compound & space group & system & experimental value & method & remark & result \\
\hline
CaZn & Cmcm, orthorhombic & - & - & DFT-r2SCAN & - & quadrupole coupling size (Zn) 11.4 MHz; highest NQR line (Zn) 3.15 MHz \\
Cu$_2$InAlS$_4$ & I-4, tetragonal & H$_\text{i}$, at the chemical potential limit most favorable to the defect & - & r²SCAN with HSE06 band edges & - & formation energy with Fermi level at valence band top (charge +1) 0.73 eV; formation energy with Fermi level at valence band top (charge -1) 3.36 eV \\
SrCa$_2$PuTe$_4$ & P2/m, monoclinic & - & - & r²SCAN+rVV10 & - & electrons per atom (filled shells, Pu 6d) 1.9; electrons per atom (filled shells, Pu 5f) 5.8; band centre from the Fermi level (filled shells, Pu 5f) -0.68 eV; electrons per atom (filled shells, Te 5s) 1.7; band centre from the Fermi level (filled shells, Te 5s) -12.00 eV; electrons per atom (filled shells, Te 5p) 5.1 \\
Sr$_2$AlBiO$_6$ & I4/m, tetragonal & - & - & DFT-r2SCAN & - & lattice constant a 5.570 Å; lattice constant c 8.068 Å \\
Fe$_3$PtNi$_4$ & Cmmm, orthorhombic & - & - & DFT-PBEsol & - & volume 11.4 Å³/atom \\
Ni$_4$Si & I4/m, tetragonal & - & - & DFT-r2SCAN & - & resistivity at 300 K of a square wire 8 nm wide in r2SCAN, with any correction for spin-orbit coupling 20.8 μΩ cm; Drude lifetime of the electrons at 300 K 22.8 fs; phonon-limited resistivity at 77 K by Ziman's formula in r2SCAN, with any correction for spin-orbit coupling 1.20 μΩ cm; plasma energy in r2SCAN 4.57 eV; rise of the phonon-limited resistivity with temperature at 300 K in r2SCAN, with any correction for spin-orbit coupling 0.383 % per K; ratio of the highest to the lowest resistivity by direction in r2SCAN, with any correction for spin-orbit coupling 1.14 \\
Mg$_3$HfPt$_4$ & Pmma, orthorhombic & - & - & DFT-r2SCAN & - & elastic constant (C44) 61.4 GPa; elastic constant (C55) 39.8 GPa; elastic constant (C66) 65.7 GPa \\
Ca$_2$CuAu$_2$ & Immm, orthorhombic & - & - & DFT-r2SCAN & - & interband ε2 (0.5 eV) 70; interband ε2 (0.75 eV) 44; interband ε2 (1 eV) 28; interband ε2 (1.25 eV) 21; interband ε2 (1.5 eV) 15; interband ε2 (2 eV) 5.7 \\
α-NaVO$_3$ & - & - & NaVO3 (Cc): volume 13.74 Å³/atom (diffraction) & optB86b-vdW & - & volume 14.0 Å³/atom \\
Hf$_2$N & P-3m1, trigonal & - & - & DFT-r2SCAN & - & volume 15.5 Å³/atom \\
Ti$_3$V$_3$Au$_2$ & Pmm2, orthorhombic & - & - & DFT-r2SCAN & - & log moment slope with log volume 3.76; hydrostatic bulk modulus 144 GPa \\
Na3ScCl6 & P21/c & - & - & DFT-r2SCAN & - & mean Bader charge (Na) 0.89 e; mean Bader charge (Sc) 2.03 e; mean Bader charge (Cl) -0.79 e \\
Fe$_5$Si & P-3m1, trigonal & - & - & DFT-r2SCAN & - & net magnetic moment 2.07 μB/atom \\
SrSF & Cmce, orthorhombic & O$_\text{F}$, at the chemical potential limit most favorable to the defect & - & r²SCAN with HSE06 band edges & further charges may be stable & formation energy with Fermi level at valence band top (charge -1) 1.34 eV \\
La2Cu2O2TeS & P4mm & Cu vacancy, in the growth that favours it most & - & r²SCAN with HSE06 band edges & - & formation energy with Fermi level in mid gap -0.64 eV \\
Cu$_{12}$Al$_3$Ge & P4/mmm, tetragonal & - & - & DFT-r2SCAN & - & width of hyperbolic range 0.00 eV; mean interband ε2 from 800 to 2500 nm 18 \\
BaAgCu2F8 & I-4 & - & - & DFT-HSE06 & - & sizes of the largest moments within atomic spheres (Cu) 0.77 μB; sizes of the largest moments within atomic spheres (Ag) 0.15 μB \\
Y$_2$NbPt$_4$Ge$_3$ & P-4m2, tetragonal & - & - & DFT-r2SCAN & - & mean Bader basin volume (Y) 15.4 Å³; mean Bader basin volume (Nb) 14.6 Å³; mean Bader basin volume (Pt) 23.5 Å³; mean Bader basin volume (Ge) 16.0 Å³ \\
half-Heusler TiNiSn & - & - & - & r²SCAN with spin–orbit coupling & The undoped crystal's own electrons and holes change the coefficient by 10 μV/K or more up to 10¹⁹ per cm³ at 600 K and up to 10²⁰ at 900 K, and the second set's often at heavier doping and lower temperature too. Those values, of which some even have their sign reversed, hang on the gap, and on giving electrons and holes the same relaxation time. HSE06 gives these bands a gap of 0.60 eV & undoped Seebeck coefficient with scattering by density of states (300 K) -591 μV/K; undoped Seebeck coefficient with scattering by density of states (600 K) -288 μV/K; undoped Seebeck coefficient with scattering by density of states (900 K) -191 μV/K \\
TiTa$_2$Mo & Fm-3m, cubic & with the lattice vectors of TiV$_2$Mo & - & DFT-r2SCAN & - & phonon-limited resistivity at 300 K 13.0 μΩ cm \\
Mg$_2$TiTaN$_4$ & P2/m, monoclinic & - & - & DFT-r2SCAN & - & reflectance (450 nm) 33 %; reflectance (550 nm) 23 %; reflectance (633 nm) 15 %; reflectance (650 nm) 14 % \\
ScMoSi & Pnma, orthorhombic & - & - & the RPA on the bulk modulus (on r²SCAN's orbitals) & - & bulk modulus by the RPA 152 GPa \\
hcp Ni & - & - & Ni (Fm-3m): saturation magnetisation 0.6 T (99% purity) & r²SCAN with spin–orbit coupling & - & spin magnetisation 0.77 T \\
MgH$_2$CdO$_2$Cl$_2$ & P3m1, trigonal & - & - & DFT-HSE06 & - & lattice constant a 3.529 Å; lattice constant c 10.68 Å; density 3.484 g/cm³; mean distance to the nearest neighbour 1.690 Å \\
MnTiMoO$_6$ & P4$_2$nm, tetragonal & - & - & r²SCAN+U & - & volume 10.6 Å³/atom \\
Ti$_2$NbMo$_5$ & P4/mmm, tetragonal & - & - & DFT-PBEsol & - & density of states within about 0.4 eV of the Fermi level 0.944 states/eV per atom; energy relative to the I4/mmm order -2.526 meV/atom \\
chalcopyrite AgGaS2 & I-42d & - & band gap 2.73 eV & vdW-DF3-opt2 & - & calculated least direct gap 0.88 eV \\
RbTl$_2$PaCl$_8$ & P2/m, monoclinic & - & - & r²SCAN+rVV10 & - & field gradient Vzz (Rb) -4.39 ×10²¹ V/m²; field gradient's asymmetry (Rb) 0.12; quadrupole coupling size (Rb) 14.2 MHz; highest NQR line (Rb) 7.10 MHz; field gradient Vzz (Tl) 21.3 ×10²¹ V/m²; field gradient's asymmetry (Tl) 0.63 \\
BaAuAs & P-6m2, hexagonal & - & - & r²SCAN+D3(BJ) & - & density of states within about 0.4 eV of the Fermi level 0.184 states/eV per atom \\
Ca$_2$N$_2$F & C2/c, monoclinic & - & - & HSE06 with spin–orbit coupling & - & undoped Seebeck coefficient (third, 300 K) -1 μV/K; undoped Seebeck coefficient (third, 600 K) -2 μV/K; undoped Seebeck coefficient (third, 900 K) -2 μV/K \\
OsTe2 & Pa-3 & - & volume 21.81 Å³/atom (diffraction) & OFR2 & - & volume 21.9 Å³/atom \\
Pu4YCo3 & I4/mcm & - & - & DFT-r2SCAN & doubtful & bulk modulus 60 GPa \\